Computed values

According to optPBE-vdW, HfPdCu (I4mm) has a formation energy of -0.54 eV atom⁻¹. According to r2SCAN, Nb2Br7Cl (Cm) (remark: doubtful: it includes the strain energy of another functional's geometry) has a formation energy of -1.25 eV atom⁻¹. According to r2SCAN, CaScPt₂Ga₄ (Amm2, no. 38) has a formation energy of -0.88 eV atom⁻¹. At the vdW-DF3-opt2 level, LaSrZn₂Sn₂ (P-3m1, no. 164) (remark: doubtful: it includes the strain energy of another functional's geometry) shows a formation energy of -0.64 eV atom⁻¹. According to LDA, LuCuSSe (C2/m, no. 12) (remark: doubtful: it includes the strain energy of another functional's geometry) has a formation energy of -1.31 eV atom⁻¹. At the r2SCAN level, Bi₂InO₆ (P321, no. 150) shows a formation energy of -1.18 eV atom⁻¹. At the r2SCAN level, Sc₃PdS (Cmcm, no. 63) shows a formation energy of -1.21 eV atom⁻¹. According to r2SCAN+rVV10, K3Ho2ScTe6 (C2/m) has a formation energy of -1.59 eV atom⁻¹. According to r2SCAN, Sc₃AsP₂ (P-3m1, no. 164) has a formation energy of -1.66 eV atom⁻¹. At the r2SCAN level, WPt (P4/nmm, no. 129) shows a formation energy of -0.18 eV atom⁻¹. According to r2SCAN, InSb₂O₄Br (P4/mmm, no. 123) has a formation energy of -1.43 eV atom⁻¹. At the r2SCAN+rVV10 level, K₂PoBr₆ (P2₁/c, no. 14) shows a formation energy of -1.23 eV atom⁻¹. According to r2SCAN+rVV10, RbIn₅Br₆ (C2/m, no. 12) has a formation energy of -0.88 eV atom⁻¹. According to r2SCAN+rVV10, C₁₈H₁₆S₂ (P-1, no. 2) has a formation energy of -0.02 eV atom⁻¹. According to revTPSS, W₂S₅O (C2/m, no. 12) (remark: doubtful: it includes the strain energy of another functional's geometry) has a formation energy of -0.31 eV atom⁻¹. According to r2SCAN+rVV10, Cs4Zr15C12S6 (P-3) has a formation energy of -1.18 eV atom⁻¹. According to r2SCAN+rVV10, (NO)(BF₃)(B₂F₇) (P1, no. 1) has a formation energy of -2.57 eV atom⁻¹. Measurements on LiAl (Fd-3m) find a formation enthalpy of -48.1 kJ/mol (298 K). At the r2SCANh level, β-LiAl shows a formation energy of -0.20 eV atom⁻¹. At the r2SCAN level, Co₂Zn₂SnGe (Amm2, no. 38) (superlattice period 1 + 1) shows a formation energy of 0.02 eV atom⁻¹. At the SevenNet-0+D3(BJ) (machine-learned potential) level, BaTlO₆I (P312, no. 149) shows a formation energy of -1.29 eV atom⁻¹. According to r2SCAN, LaRuIn (P-62m, no. 189) has a formation energy of -0.39 eV atom⁻¹. At the GAM level, Ni₂AuGa (Fm-3m, no. 225) shows a formation energy of -0.28 eV atom⁻¹. According to r2SCAN, Hf₃SiC₂ (P6₃/mmc, no. 194) has a formation energy of -0.95 eV atom⁻¹. At the LDA level, SrLa₂TiO₆ (R-3, no. 148) (remark: doubtful: it includes the strain energy of another functional's geometry) shows a formation energy of -3.57 eV atom⁻¹. According to r2SCAN+rVV10, ZrAtBr₂ (Ama2, no. 40) has a formation energy of -1.33 eV atom⁻¹. At the r2SCAN level, Fe7B3 (P63mc) shows a formation energy of -0.15 eV atom⁻¹. According to r2SCAN+rVV10, SrMnSi (P4/nmm, no. 129) has a formation energy of -0.47 eV atom⁻¹. At the r2SCAN level, Cr₄N (Cmmm, no. 65) shows a formation energy of 0.09 eV atom⁻¹. According to r2SCAN+U, γs-Li₂FeSiO₄ has a formation energy of -2.49 eV atom⁻¹. Experiment gives MgTi2O5 (Cmcm) a formation enthalpy of -2509 kJ/mol (298 K, NIST-JANAF thermochemical tables). According to r2SCAN, karrooite (MgTi₂O₅) has a formation energy of -3.29 eV atom⁻¹. At the PBEsol level, In₄Ge₃ (R-3m, no. 166) shows a formation energy of 0.12 eV atom⁻¹. According to r2SCAN+SOC, Cd5S4Te (I-4m2) (remark: doubtful: it includes the strain energy of another functional's geometry) has a formation energy of -0.75 eV atom⁻¹.